We ran r²SCAN+rVV10 on rhombohedral Y3RhTe4 (space group R3m) and found that its magnetic moment is 0.0 μB/atom.
We ran DFT (r2SCAN) on tetragonal V3NiPt2 (space group P4/mmm) and found that its density is 12.36 g/cm³, its energy above competing phases is 83 meV/atom, its cohesive energy is 5.46 eV/atom and its states at Fermi level is 0.87 per eV per atom.
We ran DFT-PBEsol on beta-tin (under biaxial strain of +2.4% in the (001) plane, other dimensions fixed) (remark: without LO-TO splitting) and found that its highest zone-center phonon is 114 cm-1. Measurements on unstrained Sn (beta-Sn, body-centred tetragonal, I41/amd) find a highest zone-centre phonon of 125.1 cm⁻¹ (300 K, Raman scattering).
We ran DFT (r2SCAN) on KBe4GeAs2 (space group P4mm) and found that its magnetic moment is 0.0 μB/atom.
We ran DFT-PBEsol on TaTiMo2 (space group Fm-3m) and found that its density of states within about 0.2 eV of the Fermi level is 1.154 states/eV per atom, its mean Fermi velocity is 5.026 10⁵ m/s, its Drude plasma energy (mean over directions) is 7.908 eV and its resistivity times mean free path, ρλ (mean over directions) is 4.978 10⁻¹⁶ Ω m².
When monoclinic Mo4S6SeTe (space group Pm) ([010], [001] shear strain component = +1.5%) is calculated with PBE+D3(BJ), the hole mass (harmonic mean over directions) is 0.882 m_e, the energy relative to the unstrained cell is 0.275 meV/atom and the shear stress is 0.325 GPa.
We ran PET-OMAD-S (machine-learned potential) on cubic Hg2Ge (space group Fm-3m) and found that its elastic constant C11 is 53.96 GPa, its elastic constant C12 is 59.84 GPa and its elastic constant C44 is -11.64 GPa.
We ran DFT-PBE on trigonal MgCdTe2 (space group P3m1) and found that its volume is 35 Å³/atom.